| Crystal | Space group | System | Functional | Remark | Result | expt. |
|---|---|---|---|---|---|---|
| FeH3C4PO4 | Cc | - | r²SCAN+rVV10 | - | splitting of the top two valence bands 0.00 eV | - |
| tetragonal NbKO3 | - | +2% strain along [001], no Poisson relaxation | DFT-PBEsol | - | lowest optical-branch frequency at the BZ center (negative for an imaginary mode) -88.88 cm^-1; mean electronic dielectric constant ε∞ 5.533; static refractive index n(0) averaged over directions 2.352; birefringence n∥ − n⊥ relative to the optic axis -0.282 | unstrained NbKO3 (Amm2): electronic permittivity = 4.69, refractive index = 2.3; unstrained NbKO3 (orthorhombic, Amm2): size of the birefringence = 0.1323 (single crystal, at 1064 nm) |
| RbLi3N4O12 | R32 | - | DFT-r2SCAN | - | hull distance 46 meV per atom; cohesive energy per atom 3.93 eV/atom; density 2.54 g/cm^3 | - |
| Co2NiPt8 | C2/m | - | DFT-r2SCAN | - | Co-projected spin moment magnitude from a calculation with spin-orbit coupling 2.24 μ_B; Ni-projected spin moment magnitude from a calculation with spin-orbit coupling 0.98 μ_B; Pt-projected spin moment magnitude from a calculation with spin-orbit coupling 0.29 μ_B; total spin magnetic moment with spin-orbit coupling 7.39 μB per formula unit | - |
| Ti4Cu2O | Fd-3m | Hf substituting for Ti (6-fold site), 1 in 16 | PBEsol+DMFT | - | largest paramagnetic-state d-shell local moment at long times 0.439 μ_B; maximum instantaneous local moment of a d shell 1.685 μ_B | - |
| PtCa3Sr | C2 | - | DFT-r2SCAN | - | electronic density of states at the Fermi level N(EF) 0.56 per eV per atom | - |
| AgSc4S2 | Cmcm | - | DFT-r2SCAN | - | G 46.5 GPa; elastic modulus (E) 119 GPa; Poisson ratio 0.28; density 4.19 g/cm^3; hydrostatic bulk modulus 90.1 GPa; universal anisotropy factor AU 0.58 | - |
| V2CrRu | Fm-3m | - | DFT-r2SCAN | - | on-site magnetic moment m_V 1.04 μ_B; on-site magnetic moment m_Cr -1.76 μ_B; on-site magnetic moment m_Ru -0.46 μ_B | - |
| In2HgIBr | C2/m | - | r²SCAN+rVV10 | - | average QTAIM charge of Hg -0.10 e; average QTAIM charge of In 0.64 e; average QTAIM charge of I -0.52 e; average QTAIM charge of Br -0.66 e | - |
| MgCdZn2Se4 | Amm2 | - | evGW@r²SCAN | - | computed bandgap 2.76 eV | - |
| FeNi3 | Pmmm | - | DFT-r2SCAN | - | G 96.0 GPa; elastic modulus (E) 250 GPa; Poisson ratio 0.30; density 8.88 g/cm^3; hydrostatic bulk modulus 208 GPa; universal anisotropy factor AU 1.2 | - |
| Ta3Sb(2 2 1) slab | Pm-3n | - | DFT-r2SCAN | - | E_surf 2.14 J m⁻² | - |
| Fe6Mn2CaSr7O24 | Amm2 | - | r²SCAN+U | - | Mn quadrupolar coupling magnitude 9.65 MHz; Mn NQR frequency ν_NQR (highest line) 2.89 MHz | - |
| SnAgLa3S7 | P6_3 | hole transport | HSE06 + SOC | - | 900 K Seebeck coefficient when doped to 1e+18 carriers per cubic centimeter 713 uV/K; 900 K Seebeck coefficient when doped to 1e+19 carriers per cubic centimeter 515 uV/K; 900 K Seebeck coefficient when doped to 1e+20 carriers per cubic centimeter 318 uV/K; 900 K Seebeck coefficient when doped to 1e+21 carriers per cubic centimeter 132 uV/K | - |
| C10H4Br2N4S4 | P2_1/c | 4 GPa | r²SCAN+D3(BJ) | - | cell volume per atom 12.6 Å^3/atom | C10H4Br2N4S4 (P21/c) at ambient pressure: volume = 15.41 Å³/atom (296 K, diffraction) |
| amorphous MgAl2O4 | - | interstitial Ag, mean over sites | DFT-HSE06 | this method failed its lab check; a learned potential made the glass | U_eff = E(q+1) + E(q−1) − 2E(q) at q = +1 3.91 eV; U_eff = E(q+1) + E(q−1) − 2E(q) at q = 0 -0.21 eV | - |
| tetragonal PdHg(101)/rhombohedral InF3(01-12) Schottky contact, fit 3 | - | - | r²SCAN+rVV10 with HSE06 band edges | this method failed a lab check: a barrier's change between two metals on one substrate | n-type Schottky barrier height 1.26 eV; p-type Schottky barrier height 5.18 eV | - |
| Na2GeP2 | Ibam | - | DFT-r2SCAN | - | Ge quadrupolar coupling magnitude 6.94 MHz; Ge NQR frequency ν_NQR (highest line) 1.07 MHz; Vzz(P) -8.60 ×10²¹ V/m²; EFG asymmetry parameter η at the P site 0.90 | - |
| Ru5MnTi4 | P4/mmm | - | DFT-r2SCAN | - | incompressibility 216 GPa | - |
| MoTe2 | P-6m2 | hole transport | HSE06 + SOC | - | 900 K Seebeck coefficient when doped to 1e+18 carriers per cubic centimeter 602 uV/K; 900 K Seebeck coefficient when doped to 1e+19 carriers per cubic centimeter 508 uV/K; 900 K Seebeck coefficient when doped to 1e+20 carriers per cubic centimeter 316 uV/K; 900 K Seebeck coefficient when doped to 1e+21 carriers per cubic centimeter 149 uV/K | - |
| metacinnabar (HgS) | - | (001)-plane biaxial strain: +3% | DFT-PBEsol | - | lowest optical-branch frequency at the BZ center (negative for an imaginary mode) 149.8 cm^-1 | - |
| CuCl | Pa-3 | - | r²SCAN + SOC | The undoped crystal's own electrons and holes change the coefficient by 10 μV/K or more up to 10¹⁸ per cm³ at 600 K and up to 10¹⁹ at 900 K, and the second set's often at heavier doping and lower temperature too. Those values, of which some even have their sign reversed, hang on the gap, and on giving electrons and holes the same relaxation time. r2SCAN usually makes a gap too narrow. HSE06 gives these bands a gap of 2.13 eV | 600 K thermoelectric power (TEP) without doping -590 uV/K; 900 K thermoelectric power (TEP) without doping -401 uV/K | - |
| Sm3FeAlS7 | P63 | - | DFT-r2SCAN | - | average QTAIM charge of Sm 1.98 e; average QTAIM charge of Fe 1.07 e; average QTAIM charge of Al 2.36 e; average QTAIM charge of S -1.34 e | - |
| Y2IrSi | Amm2 | - | DFT-r2SCAN | - | ε2^inter(3 eV) 9.4; ε2^inter(5 eV) 7.5 | - |